Ba3In2(PO4)4 [No. 14] was studied in DFT-HSE06, where its magnetization M equals 0.00 μ_B/atom.
Within r²SCAN+U, Ag2NiPdO4 [No. 10] is found to have a magnetization M of 0.00 μ_B/atom.
A (010) slab of Co4Pt3Ni [No. 71] (slab thickness = 9.3 Å) was studied in HISS (remark: doubtful: the cells may be in different spin or electronic states, so their differences needn't come from the stated change), where its magnetization M equals 1.27 μ_B/atom.
Experiment gives CrPt3 (Pm-3m) a saturation moment per atom of 0.63 μB (spontaneous magnetization). L12 CrPt3 was studied in DFT-r2SCAN, where its magnetization M equals 0.00 μ_B/atom.